GGA-PBEsol gives TiNb2Al [#123] a minimum optical phonon frequency ω_min at the Γ point (imaginary modes negative) of 148.5 cm^-1. PET-MAD-S 1.6+D3(BJ) (machine-learned potential) gives AlBNP [#156] (-1.5% axial strain in the [1-100] direction) a minimum optical phonon frequency ω_min at the Γ point (imaginary modes negative) of 196.4 cm^-1. GGA-PBEsol gives InAl2P3 [#156] a minimum optical phonon frequency ω_min at the Γ point (imaginary modes negative) of 63.06 cm^-1, a directionally averaged lattice thermal conductivity κL at 300 K of 30.85 W/(m K), a lattice thermal conductivity perpendicular to the c axis at 300 K of 37.56 W/(m K), a c-axis lattice thermal conductivity at 300 K of 17.44 W/(m K) and a κl,avg (300 K, no isotope scattering) of 30.92 W/(m K). MACE-MPA-0 (machine-learned potential) gives Nb2WCN2 [#187] a minimum optical phonon frequency ω_min at the Γ point (imaginary modes negative) of 84.84 cm^-1. GGA-PBE predicts that L12 PtCu3 (+1.5% (111) biaxial strain) has a minimum optical phonon frequency ω_min at the Γ point (imaginary modes negative) of 124.8 cm^-1. GGA-PBEsol gives AlHfCN [#160] a minimum optical phonon frequency ω_min at the Γ point (imaginary modes negative) of 154.4 cm^-1. GGA-PBEsol gives NaYS2 [#166] (cell parameters taken from NaInS2) a minimum optical phonon frequency ω_min at the Γ point (imaginary modes negative) of 146.2 cm^-1. GGA-PBEsol gives TaHf2C3 [#164] a minimum optical phonon frequency ω_min at the Γ point (imaginary modes negative) of 106.0 cm^-1, a basal-plane resistivity due to electron-phonon scattering at 300 K of 18.30 μΩ-cm, a ρph(300 K) along c of 16.70 μΩ-cm, an electron-phonon mass enhancement parameter λ of 0.447 and an electron MFP at 300 K of 7.795 nm. GGA-PBEsol gives rock salt KF (+1% (001) biaxial strain) a minimum optical phonon frequency ω_min at the Γ point (imaginary modes negative) of 167.1 cm^-1. MACE-MPA-0 (machine-learned potential) predicts that Sr2TiPbO6 [#225] has a minimum optical phonon frequency ω_min at the Γ point (imaginary modes negative) of -167.1 cm^-1. DFT-LDA predicts that Be2PI [#156] has a minimum optical phonon frequency ω_min at the Γ point (imaginary modes negative) of 68.73 cm^-1. GGA-PBEsol gives YScIn2N4 [R3m] a minimum optical phonon frequency ω_min at the Γ point (imaginary modes negative) of 88.72 cm^-1, an average electronic part of the relative permittivity of 9.919, a directionally averaged lattice thermal conductivity κL at 300 K of 6.968 W/(m K), a lattice thermal conductivity perpendicular to the c axis at 300 K of 8.000 W/(m K), a κl,avg (300 K, no isotope scattering) of 6.971 W/(m K) and a zero-frequency electronic refractive index (directional average) of 3.149. GGA-PBEsol predicts that tetragonal BaNi2As2 [#139] has a minimum optical phonon frequency ω_min at the Γ point (imaginary modes negative) of 34.71 cm^-1. WC predicts that K2PtC2 [#164] has a minimum optical phonon frequency ω_min at the Γ point (imaginary modes negative) of 53.68 cm^-1. GGA-PBE predicts that WTiO4 [#65] has a minimum optical phonon frequency ω_min at the Γ point (imaginary modes negative) of 147.8 cm^-1. PET-OMat-S (machine-learned potential) gives Mo3NbN4 [#123] a minimum optical phonon frequency ω_min at the Γ point (imaginary modes negative) of -370.6 cm^-1. GGA-PBEsol gives antifluorite Rb2Se a minimum optical phonon frequency ω_min at the Γ point (imaginary modes negative) of 77.88 cm^-1. r²SCAN predicts that TiMo3 [Cmmm] has a minimum optical phonon frequency ω_min at the Γ point (imaginary modes negative) of 108.0 cm^-1. PET-OMat-S (machine-learned potential) predicts that In2BP2As [#119] has a minimum optical phonon frequency ω_min at the Γ point (imaginary modes negative) of 32.40 cm^-1. Stillinger-Weber (force field) predicts that HgZnSeTe [#160] has a minimum optical phonon frequency ω_min at the Γ point (imaginary modes negative) of 57.67 cm^-1. GGA-PBE gives zinc-blende ZnS [F-43m] (+1.2% biaxial strain in the (001) plane) a minimum optical phonon frequency ω_min at the Γ point (imaginary modes negative) of 258.0 cm^-1. GGA-PBEsol predicts that TaW3 [#65] has a minimum optical phonon frequency ω_min at the Γ point (imaginary modes negative) of 95.88 cm^-1, an electron-phonon mass enhancement parameter λ of 0.194 and an electron MFP at 300 K of 23.70 nm. vdW-DF-C09 predicts that SrInSn [#194] has a minimum optical phonon frequency ω_min at the Γ point (imaginary modes negative) of 35.54 cm^-1. Experimentally, CdSe (P63mc) has a thermal conductivity of 4.53 W/(m K) (295 K), a thermal conductivity of 6.2 W/(m K) (hexagonal, point group 6mm, single crystal, in the basal plane, 293 K) and a thermal conductivity of 6.9 W/(m K) (hexagonal, single crystal, along c). GGA-PBEsol gives wurtzite CdSe [#186] a minimum optical phonon frequency ω_min at the Γ point (imaginary modes negative) of 29.81 cm^-1, a directionally averaged lattice thermal conductivity κL at 300 K of 7.582 W/(m K), a lattice thermal conductivity perpendicular to the c axis at 300 K of 7.298 W/(m K), a c-axis lattice thermal conductivity at 300 K of 8.150 W/(m K) and a κl,avg (300 K, no isotope scattering) of 7.798 W/(m K).